Computed values

In the lab, unstrained C13H6Cl2N3O2 (P21/c) shows a volume of 12.42 Å³/atom (293 K, diffraction). With r2SCAN+rVV10, we obtain for C13H6Cl2N3O2 (P21/c, No. 14) (ε_biax = -3% in the (001) plane) a volume per atom of 11.2 Å³ per atom.

With r²SCAN, we obtain for Zn6S3Se2Te (P31m, No. 157) a softest optical mode frequency at q = 0 (negative if unstable) of 59.46 cm⁻¹, a κl,avg (300 K) of 11.76 W m-1 K-1, a κL perpendicular to c at 300 K of 11.90 W m-1 K-1, a phonon thermal conductivity along the c-axis at 300 K of 11.46 W m-1 K-1 and a directionally averaged lattice thermal conductivity at 300 K without isotope scattering of 12.22 W m-1 K-1.

Calculations on CaYCu2Ge2 (P-3m1) with r²SCAN yield a reflectance at 450 nm of 39 %, a reflectance at 550 nm of 58 %, a reflectance at 633 nm of 61 % and a reflectance at 650 nm of 60 %.

Calculations on Ba2LuInSe5 (Cmc21, No. 36) with r2SCAN+rVV10 shifted to the HSE06 gap yield a calculated E_onset − Eg of 0.11 eV, an absorption threshold for vertical transitions at α = 10 μm⁻¹ of 3.50 eV, a direct optical absorption coefficient α at λ = 589 nm of 0.23 per μm and an ideal PCE at 0.5 μm absorber thickness (direct transitions only) of 17.4 %.